- rhombohedral Hf3 Na2 O8 Pb1 (R3m): DFT-r2SCAN E$_{hull}$ 85 meV/atom, energy of cohesion 6.28 eV atom⁻¹, crystal density 7.30 g/cc, formation energy with SOC -2.921 eV atom⁻¹
- Ca6PdSb2 (P-62m), P substituting for Sb, 1 in 6: DFT-r2SCAN lattice constant a 8.236 angstrom, unit cell dimension c 4.525 angstrom, average distance from the dopant site to its 9 nearest neighbors 3.213 angstrom, per-atom volume change ΔV/V$_{0}$ -2.292 %
- 1T-RhTe$_{2}$, (0001)-oriented surface: DFT-r2SCAN (remark: on (0001), next to Te) kinetic barrier to dissociative adsorption of H$_{2}$O gas with the r2SCAN meta-GGA 1.64 eV, r²SCAN barrier height ΔE‡ for dissociating adsorbed H$_{2}$O 1.75 eV, TS energy for H$_{2}$O bond scission calculated with the r2SCAN meta-GGA 1.639 eV, r²SCAN co-adsorption energy of adjacent H$_{2}$O fragments 1.25 eV
- tetragonal Ba1 Se4 W1 (I4$_{1}$/amd): DFT-PBEsol lowest ω$_{opt}$(Γ) (< 0 if imaginary) -25.83 cm-1
- orthorhombic Er1 Fe4 Ge2 (Pnnm): DFT-r2SCAN modulus of rigidity (G) 66.4 GPa, elastic modulus 169 GPa, Poisson's ratio (μ) 0.27, crystal density 8.57 g/cc, modulus of hydrostatic compression 122 GPa, universal elastic anisotropy index 0.74
- orthorhombic Mg2 Pd8 Si1 (Immm): DFT-r2SCAN imaginary part of the dielectric constant due to interband transitions at 0.5 eV 69, imaginary part of the dielectric constant due to interband transitions at 0.75 eV 42, imaginary part of the dielectric constant due to interband transitions at 1 eV 37, imaginary part of the dielectric constant due to interband transitions at 1.25 eV 28, imaginary part of the dielectric constant due to interband transitions at 1.5 eV 27, imaginary part of the dielectric constant due to interband transitions at 2 eV 20
- orthorhombic ordered PdGe$_{0.5}$Si$_{0.5}$ (Pmn2$_{1}$): DFT-r2SCAN Re ε$_{r}$ at 633 nm wavelength 2.9, imaginary part of the relative permittivity at 633 nm 21
- rhombohedral Be3 Cd1 Se1 Te3 (R3m), same cell size and shape as Be$_{3}$ZnSeTe$_{3}$: DFT-PBEsol lowest ω$_{opt}$(Γ) (< 0 if imaginary) 26.91 cm-1
- D022 NbPd$_{3}$ (I4/mmm), -3% (110) biaxial strain: PET-OMAD-S (machine-learned potential) volume 14.5 Å³/atom; vs experimental value: unstrained NbPd3 (I4/mmm): volume = 14.90 Å³/atom (diffraction)
- Al0.75Ga0.25P/GaAs0.25P0.75 on AlP(001): HSE06 with spin–orbit coupling conduction band lineup (GaAs$_{0.25}$P$_{0.75}$ measured from Al$_{0.75}$Ga$_{0.25}$P) 0.459 eV, valence band lineup (Al$_{0.75}$Ga$_{0.25}$P measured from GaAs$_{0.25}$P$_{0.75}$) -0.645 eV, theoretical energy gap of Al$_{0.75}$Ga$_{0.25}$P 2.23 eV, theoretical energy gap of GaAs$_{0.25}$P$_{0.75}$ 2.05 eV
- tetragonal Cs10 P4 Pd1 S16 (P4$_{2}$/mmc), Cs vacancy migration, ion charge: 1, path: the easiest: HSE06 on a learned potential's paths E$_{mig}$ 0.54 eV
- ScAl$_{3}$ (110) grown on HgF$_{2}$ (110): r²SCAN+rVV10 shortest distance across the interface 1.77 angstrom, interfacial dipole -1.94 eV